Computed values

compound	symmetry	case	theory	remark	result	lab value
monoclinic MoTe2	-	freestanding sheet, 1 layer	PBE+D3(BJ)	-	energy of cleavage 0.58 J/m²	-
PbNaI3	P3m1	-	r2SCAN+rVV10	-	density 5.14 g cm⁻³; decomposition energy ΔEd (compound minus competing phases) 90 meV/atom; cohesive energy per atom 2.66 eV per atom	-
NbHfCN(11-20) slab	R3m	9.6 Å film	DFT (PBE)	-	surface energy 2.77 J/m²	-
orthorhombic CuSrO2	-	-	r2SCAN meta-GGA	-	lowest principal plasma energy 0.21 eV; α_sol (flat surface) 65 %; Q_LSP (−ε′/ε″) at 633 nm 0.00; spectral reflectance at 633 nm 39 %; daylight transmittance at a film thickness of 10 nm 92 %	-
CuLi5N2	P6/mmm	-	r2SCAN meta-GGA	-	density 2.43 g cm⁻³; cohesive energy per atom 3.09 eV per atom	-
AlB2-type NbB2	P6/mmm	at 4 GPa	DFT (PBEsol)	-	lattice parameter a 3.084 Å; c 3.271 Å; density 7.058 g cm⁻³; average distance from each atom to its closest neighbor 1.993 Å; minimum distance from B to its nearest neighbors 1.781 Å; longest B bond length in the first coordination shell 1.781 Å	NbB2 (hexagonal, P6/mmm) at ambient pressure: a = 3.1, c = 3.3 Å; NbB2 (ε, hexagonal, P6/mmm) at ambient pressure: density 7 g/cm³ (theoretical density from lattice)
Ni5Lu	P6/mmm	-	r2SCAN meta-GGA	-	modulus of rigidity 84 GPa; modulus of elasticity 216 GPa	-
Mo3LiAsS5	Cm	-	r2SCAN meta-GGA	-	density 4.41 g cm⁻³; decomposition energy ΔEd (compound minus competing phases) 21 meV/atom; cohesive energy per atom 4.53 eV per atom	-
Zn2Nb	Fd-3m	on the lattice of ZrZn2	DFT (PBEsol)	-	bulk resistivity at room temperature 34.9 micro-ohm cm	-
Pd2RuNb	P4/mmm	-	r2SCAN meta-GGA	-	density 11.30 g cm⁻³; cohesive energy per atom 5.53 eV per atom; N(EF) 0.83 per eV per atom	-
MgLi2Sb	Fm-3m	-	DFT (PBE)	-	density 3.39 g cm⁻³; decomposition energy ΔEd (compound minus competing phases) 145 meV/atom; cohesive energy per atom 2.24 eV per atom; N(EF) 0.30 per eV per atom	-
BeCu	Pm-3m	-	r2SCAN+rVV10	-	density 6.35 g cm⁻³; decomposition energy ΔEd (compound minus competing phases) -1 meV/atom; cohesive energy per atom 4.12 eV per atom; N(EF) 0.23 per eV per atom	-
K3NaS2O8	P-3m1	-	r2SCAN+rVV10	-	bulk modulus of elasticity 42 GPa; modulus of rigidity 26 GPa; modulus of elasticity 65 GPa	-
MoTaC2	P-3m1	-	r2SCAN meta-GGA	-	D(E) averaged from about 0.2 eV below to about 0.2 eV above EF 0.562 states/eV per atom; ⟨vF⟩ 3.979 10⁵ m/s	-
Pb3S2Se	Immm	-1.5% uniaxial strain along [100]	DFT (PBEsol)	-	volume 26.5 A^3/atom	-
h-ScN	P63/mmc	-	revPBE+D3(BJ)-ATM	-	calculated min. direct gap 1.180 eV	ScN (rock-salt, Fm-3m): smallest direct gap 2.1 eV
Y2AsO4N3	P-1	-	r2SCAN+rVV10	-	formation enthalpy -2.10 eV per atom	-
V4TaTi	F-43m	-	DFT (PBE)	-	volume 15.0 A^3/atom	-
Cs2TeF6	P-3m1	-	r2SCAN meta-GGA	-	density 4.64 g cm⁻³; cohesive energy per atom 3.62 eV per atom	-
Al2CoF9	P-3m1	-	r2SCAN+U	-	formation enthalpy -3.27 eV per atom	-
Cs2CdIBr3	I4mm	-	r2SCAN+rVV10	-	density 4.45 g cm⁻³; decomposition energy ΔEd (compound minus competing phases) 6 meV/atom; cohesive energy per atom 2.84 eV per atom	-
MgZnSSe	P3m1	at 1.5 GPa	DFT-LDA	-	electron effective mass 0.17 m0	-
HgLa	P4/mmm	under +3% of biaxial strain in the (001) plane	DFT (PBEsol)	-	lattice parameter a 3.957 Å; c 3.667 Å	-
GaInS3	Cmc21	-	HSE06+D3	-	calculated min. direct gap 2.99 eV; density 4.34 g cm⁻³; decomposition energy ΔEd (compound minus competing phases) -10 meV/atom	GaInS3 (P61): band gap 2.73 eV (imaging spectroscopic ellipsometry)
B32 AlLi	-	+3% uniaxial strain along [111], other dimensions held	r2SCAN meta-GGA	doubtful	Drude ħω_p (ab-plane component) 2.436 eV	-
Na2K3Se4I	R-3m	-	HSE06 hybrid DFT	-	calculated E_gap 1.77 eV	-
alpha-CrSr2O4	-	u: 7.5, double counting: following, kelvin: 600	PBEsol+DMFT at 600 K with U = 7.5 eV	-	relative DMFT spectral weight of the magnetic ions at the poorer gap edge (taken as 0 for no gap or a gap set by a wide band) 0.0 %	-
AlCuAgPt	Pmmm	-	DFT (PBEsol)	-	lattice parameter a 3.577 Å; cell parameter along the b axis 3.871 Å; c 4.088 Å; density 11.54 g cm⁻³; average distance from each atom to its closest neighbor 2.635 Å; minimum distance from Ag to its nearest neighbors 2.635 Å	-
CaLi4N3H3	Imm2	-	the Bethe-Salpeter equation (on r2SCAN's bands, from G0W0's gap)	-	calculated lowest dipole-allowed excitonic transition energy (using the G_0W_0 gap) 3.84 eV	-
CaMg2As2	P-3m1	temperature: 300, grain: 50	Boltzmann equation in PET-MAD, on a structure that the potential relaxed and DFT didn't	-	ratio of coherences' conductivity κC to total lattice thermal conductivity at room temperature (Boltzmann equation, machine-learned force field) 1 %; 4-phonon scattering normalised by total scattering for heat-transporting modes at room temperature (phonon Boltzmann equation, MLFF) 9 %; mean free path above which phonons carry half of the heat at room temperature (Boltzmann transport, machine-learned potential) 26.6 nm; orientationally averaged lattice thermal conductivity κ_lat with grain-boundary scattering (d = 50 nm, T = 300 K, ML potential, BTE) 3.82 W/mK	-
wurtzite ZnS	P63mc	temperature: 300, bands: hse06, carriers: holes, doping: 19	perturbation theory (r2SCAN)	-	electronic relative permittivity εel provided to AMSET 5.4	-
Al2HgS4	Fd-3m	-	r2SCAN meta-GGA	-	equilibrium crystal shape (ECS) flatness 1; elongation of the equilibrium crystal shape 1	-